delta-AuSn, +1% uniaxial strain along [0001], other dimensions held by DFT (PBEsol) (remark: without LO-TO splitting) => highest Γ-point phonon frequency 154 1/cm
Ca2HfSe4 [I4/mmm, #139] by DFT (PBEsol) (remark: without LO-TO splitting) => highest Γ-point phonon frequency 269 1/cm
BaAu2GeSe4 [I222, #23] by r2SCAN+rVV10 (remark: without LO-TO splitting) => highest Γ-point phonon frequency 272 1/cm
Bi2O2Te [I4/mmm, #139], -1.6% biaxial strain in the (110) plane by DFT (PBEsol) (remark: without LO-TO splitting) => highest Γ-point phonon frequency 417 1/cm
YInSc2Te2 [P4mm] by DFT (r2SCAN) (remark: without LO-TO splitting) => highest Γ-point phonon frequency 260 1/cm
TaNb2S6H3 [Cm, #8], on the lattice of TaNb2Se6H3 by rVV10 (remark: without LO-TO splitting) => highest Γ-point phonon frequency 1227 1/cm
orthorhombic Bi2SiO5 [Cmc2_1, #36] by DFT (r2SCAN) (remark: without LO-TO splitting) => highest Γ-point phonon frequency 1032 1/cm
ScAlO3 [Pmc2_1, #26] by DFT (PBEsol) (remark: without LO-TO splitting) => highest Γ-point phonon frequency 871 1/cm
Pd2ScTe3 [P-3m1] by DFT (r2SCAN) (remark: without LO-TO splitting) => highest Γ-point phonon frequency 205 1/cm
Cs2AuCdI [P4/nmm, #129], at 6 GPa by DFT (r2SCAN) (remark: without LO-TO splitting) => highest Γ-point phonon frequency 131 1/cm
Bi2O2S [P-3m1, #164], +2% biaxial strain in the (0001) plane by DFT (r2SCAN) (remark: without LO-TO splitting) => highest Γ-point phonon frequency 393 1/cm
K3MgCuBiO6 [C2, #5] by DFT (r2SCAN) (remark: without LO-TO splitting) => highest Γ-point phonon frequency 550 1/cm
InAl4N2P3 [R3m, #160] by DFT (PBEsol) (remark: without LO-TO splitting) => highest Γ-point phonon frequency 702 1/cm
SrAlTaO5 [C2/c, #15] by DFT (r2SCAN) (remark: without LO-TO splitting) => highest Γ-point phonon frequency 941 1/cm
ordered Rb1.5K0.5S [P-4m2, #115] by PET-MAD-S 1.6 (machine-learned potential) (remark: without LO-TO splitting) => highest Γ-point phonon frequency 188 1/cm
ScPtRhIn [F-43m, #216] by BEEF-vdW (remark: without LO-TO splitting) => highest Γ-point phonon frequency 213 1/cm
L12 Ni3Fe [Pm-3m, #221] by HISS (remark: without LO-TO splitting) => highest Γ-point phonon frequency 315 1/cm
fluorite-type NiSi2 by DFT (LDA) (remark: without LO-TO splitting) => highest Γ-point phonon frequency 336 1/cm
Y3RuO7 [C222_1, #20] by DFT (r2SCAN) (remark: without LO-TO splitting) => highest Γ-point phonon frequency 778 1/cm
chalcopyrite CuBSe2 by DFT (PBEsol) (remark: without LO-TO splitting) => highest Γ-point phonon frequency 584 1/cm
tetragonal zircon BiVO4 [I41/amd], +0.8% uniaxial strain along [100] by DFT (r2SCAN) (remark: without LO-TO splitting) => highest Γ-point phonon frequency 874 1/cm; vs lab value: unstrained BiVO4 (I41/amd): highest zone-centre phonon = 858 cm⁻¹ (Raman)
ordered GaSb0.5P0.5 [I-42d, #122] by DFT (PBEsol) (remark: without LO-TO splitting) => highest Γ-point phonon frequency 353 1/cm
LaRh2B2O [I4/mmm, #139], +4.5% shear strain between [110] and [001] by DFT (r2SCAN) (remark: without LO-TO splitting) => highest Γ-point phonon frequency 609 1/cm
Ca2LaRuO6 [P-1, #2], on the lattice of Ba2LaRuO6 by hybrid DFT (HSE06) (remark: doubtful: the cells may differ in a second way, such as a distortion that only some of them made, so their differences needn't come from the stated change; without LO-TO splitting) => highest Γ-point phonon frequency 645 1/cm
TiVMn4 [P-3m1] by DFT (PBEsol) (remark: without LO-TO splitting) => highest Γ-point phonon frequency 382 1/cm
Pb3SnHg2Te6 [P3m1, #156] by PET-OMat-S (machine-learned potential) (remark: without LO-TO splitting) => highest Γ-point phonon frequency 118 1/cm
Li2O2 [P-6m2, #187] by DFT (r2SCAN) (remark: without LO-TO splitting) => highest Γ-point phonon frequency 840 1/cm; vs lab value: Li2O2 (P63/mmc): highest zone-centre phonon = 788 cm⁻¹ (powder, Raman)
Y2SSe2 [Immm, #71] by DFT (PBEsol) (remark: without LO-TO splitting) => highest Γ-point phonon frequency 266 1/cm
BaAu2Sn2 [P21/m] by DFT (r2SCAN) (remark: without LO-TO splitting) => highest Γ-point phonon frequency 148 1/cm
EuZn2As2 [P-3m1, #164] by DFT (r2SCAN) (remark: without LO-TO splitting) => highest Γ-point phonon frequency 197 1/cm
Ga3Al5N7As [P3m1, #156] by PET-MAD-S 1.6 (machine-learned potential) (remark: without LO-TO splitting) => highest Γ-point phonon frequency 831 1/cm
Pd2In3 [P-3m1, #164] by DFT (r2SCAN) (remark: without LO-TO splitting) => highest Γ-point phonon frequency 175 1/cm